Calculated properties

1. Ca₃Cu₂Sn₃ (space group C2/m): r2SCAN meta-GGA formation energy -0.47 eV per atom
2. 4H-SiC (space group P63mc), Ti on Si's site, site 2a at 0 0 0, in the growth that favours it most: r2SCAN with HSE06 band edges E_form at the VBM (q = 0) 2.33 eV, E_form at the VBM (q = -1) 5.56 eV, E_form at the VBM (q = -2) 9.59 eV
3. Rb₅InPb₈ (space group R-3m): r2SCAN + SOC (remark: The undoped crystal's own electrons and holes change the coefficient by 10 μV/K or more up to 10¹⁹ per cm³ at 600 K and up to 10²⁰ at 900 K, and the second set's often at heavier doping and lower temperature too. Those values hang on the gap, and on giving electrons and holes the same relaxation time. r2SCAN usually makes a gap too narrow. HSE06 gives these bands a gap of 0.50 eV) undoped thermopower S at room temperature with relaxation time inversely proportional to the DOS -369 uV/K, undoped thermopower S at 600 K with relaxation time inversely proportional to the DOS -92 uV/K
4. MgMn₅Se₆ (space group C2/m): r2SCAN meta-GGA rms atomic displacement of magnesium per Cartesian direction at 0 K 0.062 Å, rms atomic displacement of manganese per Cartesian direction at 0 K 0.053 Å, rms atomic displacement of selenium per Cartesian direction at 0 K 0.043 Å
5. Ba₂GeSb₄S₁₀ (space group P4₂/mbc), at 300 K: r2SCAN+rVV10 cubic-to-harmonic force ratio in percent at classical thermal displacements 18, percentage contribution of four-phonon processes to the scattering of heat-carrying phonons 11, off-diagonal contribution to lattice thermal conductivity in percent 39
6. Li₂Ba₂US₅ (space group C2/m), at 600 K: r2SCAN meta-GGA κL along a 1.1 W/mK, lattice thermal conductivity along [010] 2.0 W/mK, κL along c 0.86 W/mK
7. Fr3ScO3 (space group C2/m): r2SCAN+rVV10 formation energy relative to the convex hull 6 meV per atom, theoretical density 6.97 g/cm³, SOC-corrected formation energy -2.180 eV per atom
8. beta-GaSe (space group P63/mmc), Sn substituting for Se, 1 in 16: HSE06+D3(BJ) (remark: doubtful) calculated width of the largest electronic gap close to EF 0.700 eV [experimental value: undoped GaSe (P63/mmc): band gap 2.01 eV (295 K, photoluminescence peak)]
9. HfWO₄ (space group I4₁md): SevenNet-0 (machine-learned potential) volume 12.7 Å3/atom
10. Y₃In₅O₁₂ (space group Ia-3d): r2SCAN meta-GGA depth of the in-gap state of the self-trapped hole 1.43 eV, stabilisation energy of the self-trapped hole relative to the delocalised hole 0.44 eV, energy level above the VBM of a hole self-trapped on O 1.43 eV
11. RhPoBr, neutral Br vacancy (VBr) in a sheet, 36-atom cell: HSE06 hybrid DFT calculated width of the largest electronic gap close to EF 1.160 eV, calculated HOMO-LUMO gap 0.477 eV, total magnetic moment per cell 1 μ_B, maximum site-projected spin moment 0.166 μ_B
12. HfO2 (space group C2/m): HSE06 hybrid DFT calculated band gap Eg 6.19 eV [experimental value: HfO2 (monoclinic, P21/c): band gap 5.7 eV]
13. Y₂ScRh₃ (space group Cmmm): r2SCAN meta-GGA plasma energy 4.51 eV, r.m.s. Fermi speed 6.10 ×10⁵ m/s, product of electrical resistivity ρ and carrier mean free path λ 15.6 ×10⁻¹⁶ Ω m², smallest intraband plasma frequency 4.03 eV, ωp,max 4.79 eV, ρ × λ (best axis) 14.1 ×10⁻¹⁶ Ω m²
14. CdZn4Se5 (space group I-4m2), Se on Cd's site, in the growth that favours it most: r2SCAN with HSE06 band edges E_form at the VBM (q = +2) 0.84 eV, E_form at the VBM (q = +1) 0.91 eV, E_form at the VBM (q = 0) 1.40 eV, E_form at the VBM (q = -1) 3.10 eV, E_form at the VBM (q = -2) 4.82 eV
15. Y₂(CN₂)₃ (space group C2/m): r2SCAN meta-GGA mass-specific heat capacity at room temperature 0.606 J/g·K
16. AgMg₂GaSe₄ (space group I-42m): r2SCAN + SOC valence-band split-off energy 0.24 eV, spin splitting of the valence band 10 meV, coefficient α of the SOC-induced valence-band spin splitting 0.23 eV Å, spin splitting of the conduction band 0.00 meV
17. Fe₄RhPd (space group P3m1), double counting: fixed, bands: r2scan, kelvin: 600: r2SCAN+DMFT at 600 K with a fixed double counting DMFT magnetic-ion character of the band-edge states (lesser of the two edge values, 0 if there is no gap or a broad band defines it) 0.00 %, DMFT average long-lived local moment per Fe atom 2.49 μ_B
18. Al₄N₃As (space group P3m1), at 3 GPa: r2SCAN meta-GGA density of electronic states g(E) within roughly 0.2 eV on either side of the Fermi level 0.114 states/eV per atom
19. Zn₂Si₂SbAs₃ (space group C2): r2SCAN meta-GGA antimony electric field gradient (Vzz) -24.6 ×10²¹ V/m², (Vxx − Vyy)/Vzz at the Sb site 0.76, absolute value of the nuclear quadrupole coupling constant of antimony 323 MHz, highest zero-field quadrupole resonance frequency of the Sb nuclei 88.9 MHz
20. Cs2CuNbTe4 (space group Pca21): r2SCAN meta-GGA magnetic moment per atom 0.00 μ_B/atom
21. Ba₃Au (space group Pnma): r2SCAN meta-GGA Ba-5d N(EF) per eV per Ba atom 0.92, Au-5d N(EF) per eV per Au atom 0.027
22. NiAu2GaO6 (space group C2/c): r2SCAN+U Ni-site μ_spin magnitude (incl. SOC) 1.00 μ_B
23. Ti₄AuGaN₂ (space group P-6m2): r2SCAN meta-GGA average Bader volume per Ti atom 9.6 Å^3, average Bader volume per Au atom 23.1 Å^3, average Bader volume per Ga atom 20.9 Å^3, average Bader volume per N atom 11.3 Å^3
24. LaPd₅InP₂ (space group P4/mmm): r2SCAN meta-GGA interband contribution to ε2 at 0.5 eV 70, interband contribution to ε2 at 0.75 eV 33, interband contribution to ε2 at 1 eV 31, interband contribution to ε2 at 1.25 eV 27, interband contribution to ε2 at 1.5 eV 23, interband contribution to ε2 at 2 eV 18